r2SCAN+rVV10 with HSE06 band edges gives a bromine substitutional on tellurium (Br_Te) in tetragonal ordered Ba0.5Ca0.5Te2 (space group No. 125) (at the chemical potential limit most favorable to the defect) a midgap formation energy of 0.90 eV.

DFT (r2SCAN) gives Sc6NiTe2 (space group P-62m) a g(E_F) of 1.08 per eV per atom.

r2SCAN+rVV10 predicts that Fd-3m Si(100) on P-4m2 InGaP2(100) [zincblende (110)] has a work of separation (WoS) of 2.15 J/m², a shortest interfacial contact distance of 2.27 Å and an interface dipole of 0.18 eV.

DFT (r2SCAN) gives cubic BaSi2 a bulk modulus B of 57 GPa. Experimentally, BaSi2 (Pnma) has a bulk modulus of 27.94 GPa (powder, high-pressure X-ray diffraction).

hybrid DFT (HSE06) gives monoclinic SrHfGe2O7 (space group No. 5) an ε_∞ of 3.22, a real part of the refractive index of 1.79, a birefringence of 0.042, a reflectivity below the band gap of 0.081 and an optical polarizability of 15.4 Å³ per formula unit.

r2SCAN+U gives trigonal LaCoTeO6 (space group No. 149) (300 K) a lattice thermal conductivity along the a axis of 10 W m-1 K-1, a lattice thermal conductivity κ_l in the b direction of 10 W m-1 K-1 and a lattice thermal conductivity κ_l in the c direction of 8.2 W m-1 K-1.

r2SCAN shifted to the HSE06 gap predicts that monoclinic LiAgCuF6 (space group No. 15) has a refractive index in the long-wavelength limit of 1.96, an ε_∞ of 3.84, a n(589 nm) of 2.18, a long-wavelength birefringence of 0.167, a birefringence at a wavelength of 589 nm of 0.251 and an absorption threshold for vertical transitions at α = 1 μm⁻¹ of 2.75 eV.

MS0 gives ScBi3Se4Te2 (space group Cm) (remark: doubtful: it includes the strain energy of another functional's geometry) a ΔH_f of -0.59 eV atom⁻¹.

DFT (r2SCAN) predicts that YAgO (space group Cmce) has a ħω_p (intraband, unscreened) of 4.31 eV, an unscreened plasma energy (minimum over polarisation directions) of 1.77 eV, an energy of the lowest-lying plasmon of 12.89 eV, a plasmonic quality factor −ε_1/ε_2 at 633 nm of 0.11 and a total solar absorptance of an opaque surface of 47 %.

DFT (r2SCAN) predicts that a selenium substitutional on oxygen (Se_O) in a-Hf–O (33.3 at.% Hf and 66.7 at.% O) (arithmetic mean over sites) (remark: the same calculation in HSE06 failed its lab check; a learned potential made the glass) has a (+/2+) double donor level above the valence band of 2.16 eV, a (0/+) donor level above the valence band of 1.21 eV, an acceptor ionization energy (-/0) of 4.07 eV and a (0/2+) transition level above the valence band of 1.68 eV.

DFT (r2SCAN) predicts that hexagonal Cs2Pb2Po(CO3)F2 (space group No. 187) has a ΔH_f of -1.78 eV atom⁻¹.

r2SCAN+rVV10 with HSE06 band edges gives tetragonal GeO2(100) deposited on tetragonal BaWO4(101) a valence band offset ΔE_v (positive if lower in BaWO4) of -2.95 eV and a conduction band offset ΔE_c (positive if lower in BaWO4) of -5.41 eV.